First-principles data

cubic BAs [#216], +1.6% uniaxial strain along [001] by LDA -> theoretical lowest direct bandgap 3.160 eV [expt.: unstrained BAs (F-43m): smallest direct gap = 4.12 eV (298 K, ellipsometry)]
CdSb [Pbca], (010) surface, 8.3 Å film by TPSS -> theoretical lowest direct bandgap 0.961 eV
BPSe4 [I-4] by BLYP -> theoretical lowest direct bandgap 1.211 eV
Be2C [Fm-3m], -0.8% uniaxial strain along [111] by rSCAN -> theoretical lowest direct bandgap 4.556 eV
chalcopyrite-type NaPN2, +3% biaxial strain in the (001) plane by HSE06@PBE -> theoretical lowest direct bandgap 6.175 eV
Al2AsP [#156] by GW (G0W0 from PBE) -> theoretical lowest direct bandgap 2.660 eV
strontium hafnium tin oxide (Sr2HfSnO6) [#123], at 5 GPa by revPBE -> theoretical lowest direct bandgap 3.362 eV
Cd4S3Se [Cm], -4.5% biaxial strain in the (001) plane by PBEsol -> theoretical lowest direct bandgap 0.620 eV
KAs4O6I [#191] by HSE06@PBE -> theoretical lowest direct bandgap 4.076 eV
C [#227], +1.6% biaxial strain in the (001) plane by GFN1-xTB (tight binding) -> theoretical lowest direct bandgap 5.442 eV [expt.: unstrained C (diamond, Fd-3m): smallest direct gap = 7.5 eV (approximate)]
scandium indium nitride (ScInN2) [#166] by PBE -> theoretical lowest direct bandgap 2.578 eV
ZrS2, sheet, two layers, turned 180°, S over a deeper S by HSEsol -> theoretical lowest direct bandgap 2.485 eV
Ga4PAs3 [#115], on the lattice of Al4PAs3 by HSE06 -> theoretical lowest direct bandgap 1.395 eV [expt.: Ga4PAs3 (alloy, F-43m): band gap = 1.72 eV (film, photoluminescence)]
Na2H2OTe [Pm], -3% uniaxial strain along [010] by GW (G0W0 from PBEsol) -> theoretical lowest direct bandgap 3.287 eV
indium gallium sulfide (InGaS2) [#187], +2% biaxial strain in the (0001) plane, other dimensions held by PBE+D3(BJ) -> theoretical lowest direct bandgap 0.731 eV
rock-salt LiCl by GW (G0W0 from PBE) -> theoretical lowest direct bandgap 9.182 eV [expt.: band gap = 9.4 eV (NaCl structure)]
otavite (CdCO3) [#167] by HSE06@PBE -> theoretical lowest direct bandgap 5.474 eV
half-Heusler ScNiSb by r²SCAN -> theoretical lowest direct bandgap 1.425 eV
B2AlN3 [#44] by LDA -> theoretical lowest direct bandgap 3.211 eV
gallium aluminum nitride (GaAl2N3) [#139], -2.25% biaxial strain in the (100) plane by PBE0@PBE -> theoretical lowest direct bandgap 5.522 eV [expt.: GaAl2N3 (alloy, P63mc): band gap = 4.87 eV (film, optical transmittance and reflectance)]
quartz-type GaAsO4, +3% biaxial strain in the (11-20) plane by PBE0@PBE -> theoretical lowest direct bandgap 5.641 eV
cubic antiperovskite Na3OI by HSE06@PBE -> theoretical lowest direct bandgap 3.655 eV
TiPdSn intermetallic [#216], on the lattice of HfPdSn by LDA -> theoretical lowest direct bandgap 1.150 eV
beryllium zinc sulfide (BeZnS2) [#156], +1% uniaxial strain along [0001] by PBEsol -> theoretical lowest direct bandgap 3.051 eV